Simulation summary

Crystal & Symmetry & System & Functional & Remark & Result & experiment \\
\hline
TiCoRhSi & No. 65 & +2% biaxial strain in (001), no Poisson relaxation & PET-OMat-S (machine-learned potential) & - & strain energy 14.73 meV/atom; ⟨σ∥⟩ (tension positive) 8.763 GPa & - \\
zinc-blende GaP & F-43m & Zn on Ga's site next to interstitial H & HSE06 & - & binding energy Eb (Fermi energy at the valence band edge, > 0 is attractive) 0.92 eV; binding energy Eb (Fermi energy at mid-gap, > 0 is attractive) 0.92 eV; binding energy Eb (Fermi energy at the conduction band edge, > 0 is attractive) -0.41 eV; binding energy Eb (neutral defects, > 0 is attractive) 2.55 eV & - \\
Si2SeS3 & Cm & S vacancy, site 2a at 0.89 0 0.1 & r²SCAN+rVV10 with HSE06 band edges & - & (0/−1) level relative to the valence band maximum 3.19 eV; (0/−1) level's depth below the conduction band minimum 0.30 eV & - \\
EuIn2As2 & P63/mmc & - & r²SCAN+rVV10 & - & net spin moment 1.40 μ_B/atom & saturation moment per atom 1.38 μB (single crystal, in a saturating field, 2 K, magnetization isotherm) \\
Cu4Al & No. 11 & - & r²SCAN & - & average atomic basin volume of copper from Bader analysis 13.1 Å3; average atomic basin volume of aluminum from Bader analysis 7.0 Å3 & - \\
GdY7O12 & I212121 & at 300 K & r²SCAN & - & heat-carrier mean free path (median) 140 nm; median group speed of heat-conducting phonon modes 3.3 km s⁻¹; median lifetime of heat-carrying phonons 36 ps & - \\
Ir & - & - & MEAM (force field) & - & volume per atom 14.2 Å³/atom & volume 14.15 Å³/atom (diffraction) \\
V2Ru & C2/m & - & HSE06 & - & theoretical energy gap 0.00 eV & - \\
LaCoC2 & No. 9 & - & HSE06 with spin–orbit coupling & - & σ/τ (undoped, best-conducting axis, 300 K) 0.023 ×10¹⁸ per Ω m s; σ/τ (undoped, best-conducting axis, 600 K) 1.1 ×10¹⁸ per Ω m s; σ/τ (undoped, best-conducting axis, 900 K) 4.3 ×10¹⁸ per Ω m s; relaxation-time-normalized conductivity at room temperature (undoped, second-highest principal value) 0.012 ×10¹⁸ per Ω m s; relaxation-time-normalized conductivity at 600 K (undoped, second-highest principal value) 0.66 ×10¹⁸ per Ω m s; relaxation-time-normalized conductivity at 900 K (undoped, second-highest principal value) 3.1 ×10¹⁸ per Ω m s & - \\
Rb2LiUS4 & No. 10 & - & r²SCAN+rVV10 & - & net spin moment 0.00 μ_B/atom & - \\
AgAuS2 & No. 12 & T = 600 K & r²SCAN+rVV10 & - & κL 1.6 W/(m K); κ_lat without phonon-isotope scattering 1.6 W/(m K); lattice thermal conductivity at a grain size of 100 nm 1.4 W/(m K); thermal diffusivity α (lattice only) 0.78 mm²/s; ρc_v 2.03 MJ/(m³ K); anharmonic phonon linewidth as a percentage of phonon frequency (weighted by heat capacity) 6.0 & - \\
HAs2PO6 & No. 14 & - & r²SCAN+rVV10 & - & number of electrons in occupied 1s states per H atom 0.3; centre of gravity of the occupied H 1s states with respect to the top of the valence band -6.38 eV; number of electrons in occupied 4s states per As atom 1.5; centre of gravity of the occupied As 4s states with respect to the top of the valence band -6.92 eV; number of electrons in occupied 4p states per As atom 1.7; centre of gravity of the occupied As 4p states with respect to the top of the valence band -3.96 eV & - \\
Ca3Ti2O7 & I4/mmm & - & r²SCAN & - & theoretical minimum direct band gap 2.71 eV & Ca3Ti2O7 (Cmc21): band gap 3.94 eV (single crystal, 300 K, optical absorption) \\
Sr3Ga4O9 & No. 2 & - & r²SCAN & - & pressure coefficient of the highest-frequency mode 5.8 cm-1/GPa; −∂ln ν/∂ln V for the topmost phonon mode 0.62; lowest mode Grüneisen constant from 50 cm-1 upwards -0.9; K 80 GPa & - \\
V3Mo3Sb2 & No. 155 & (11-20) surface plane, terminated by 2 V, with VMo beneath and, on the other side, terminated by 2 Sb, with 2 Mo beneath & r²SCAN & - & mean E_surf 2.18 J/m2; mean direction-averaged surface stress (tensile positive) 3.9 N/m & - \\
Na3TbMo2O6 & No. 12 & - & r²SCAN+U & - & K/G 1.74; P-wave velocity VP 5.58 km s⁻¹; transverse sound velocity 3.18 km s⁻¹; average sound velocity 3.54 km s⁻¹; Debye temperature θD 455 K; κL,min 1.2 W/(m K) & - \\
BaCu2Ga3 & No. 63 & - & r²SCAN & - & 44 component of the elastic stiffness tensor in Voigt notation 59.0 GPa; 55 component of the elastic stiffness tensor in Voigt notation 49.5 GPa; 66 component of the elastic stiffness tensor in Voigt notation 42.8 GPa & - \\
Na2LiIBr6 & P1 & - & r²SCAN+rVV10 & - & Vzz at the Li nucleus -0.21 ×10²¹ V/m²; EFG asymmetry (Li) 0.30; modulus of the lithium nuclear quadrupole coupling e²Qq/h 0.203 MHz; highest Li NQR frequency 0.103 MHz; Vzz at the I nucleus -156 ×10²¹ V/m²; EFG asymmetry (I) 0.11 & - \\
YLuF2Cl4 & No. 5 & - & r²SCAN & doubtful & effective mass of electrons 2.30 m0 & - \\
VTe & Cmcm & - & HSE06 & - & theoretical energy gap 0.32 eV & - \\
Y2FeZnC & No. 123 & - & r²SCAN & - & DOS near EF (about ±0.2 eV) 0.395 states/eV per atom & - \\
ZrO2 & No. 12 & (010) surface plane, 11.8 Å thick film & LDA & - & conduction band minimum below the vacuum level 3.15 eV & ZrO2 (phase not stated): surface electron affinity 2.5 eV \\
Ag3ClF3 & P-1 & - & r²SCAN & - & volume per atom 17.0 Å³/atom & - \\
KLa2NbO6 & No. 12 & - & HSE06 & - & εs 14.6 & - \\
Y2ScRhGa3Sn2 & No. 38 & - & r²SCAN & - & mean interband ε″ (800–2500 nm) 20 & - \\
cubic Pd(110) grown on cubic ThO2(111) & - & - & r²SCAN+rVV10 & - & shortest interfacial contact distance 2.14 Å; interface dipole barrier 1.00 eV & - \\
Hf6ON & R-3 & - & r²SCAN & - & reflectivity for light of wavelength 450 nm 47 %; reflectivity for light of wavelength 550 nm 47 %; reflectivity for light of wavelength 633 nm 49 %; reflectivity for light of wavelength 650 nm 50 % & - \\
Nb3Fe & No. 123 & - & r²SCAN & - & DOS near EF (about ±0.2 eV) 0.973 states/eV per atom; Fermi-surface average of vF 4.394 10⁵ m/s; near-EF spin polarization -5.52 %; highest spin moment of any atom 2.288 Bohr magnetons & - \\
BaScAsO5 & No. 15 & neutral Sc vacancy (V_{Sc}), supercell of 32 atoms & vdW-DF2 & - & net μ_spin per cell 3 Bohr magnetons; highest spin moment of any atom 0.656 Bohr magnetons & - \\
ZnIn2TeS3 & No. 1 & - & r²SCAN and r²SCAN+rVV10 & signs depend on the cell's orientation & Pockels tensor component r63 -4.39 pm/V; Pockels tensor component r52 -3.85 pm/V; Pockels tensor component r41 -3.73 pm/V; Pockels tensor component r22 -1.81 pm/V; Pockels tensor component r11 -1.46 pm/V; Pockels tensor component r43 -1.35 pm/V & - \\
RaMnP2O7 & P-1 & - & r²SCAN+U & - & dE_g/dP 42.3 meV/GPa; theoretical bandgap volume deformation potential αV -2.05 eV; theoretical direct band gap deformation potential ∂Eg,dir/∂ln V -2.18 eV; relative change in magnetic moment per unit volumetric strain, (dM/M)/(dV/V) 0.01; modulus of hydrostatic compression 48.5 GPa & - \\
MoCl4 & No. 162 & - & r²SCAN+U+rVV10 & - & splitting between the top valence band and the next same-spin band 0.00 eV & - \\